{"formula": "Na3Li3MnCl8", "sg": "R-3m", "xc": "r2SCAN+U", "calculated direct band gap [eV]": 4.71}
{"formula": "vanadium monoselenide", "sg": "#194", "case": "ε_[0001] = +2%, uniaxial", "xc": "DFT-PBEsol", "remark": "not the ground state", "volume per atom [Å³ per atom]": 16.6, "experiment": "unstrained VSe (P63/mmc): volume 16.59 Å³/atom (diffraction)"}
{"formula": "ordered Mg0.5Hg0.5Se", "sg": "#8", "xc": "DFT-HSE06", "calculated band gap [eV]": 1.54}
{"formula": "VMgF6", "sg": "#2", "xc": "r2SCAN+U", "phonon free energy Fph(50 K) [meV atom⁻¹]": 59, "phonon free energy Fph(100 K) [meV atom⁻¹]": 57, "phonon free energy Fph(200 K) [meV atom⁻¹]": 47, "phonon free energy Fph(298 K) [meV atom⁻¹]": 28, "phonon free energy Fph(600 K) [meV atom⁻¹]": -66, "phonon free energy Fph(1000 K) [meV atom⁻¹]": -247}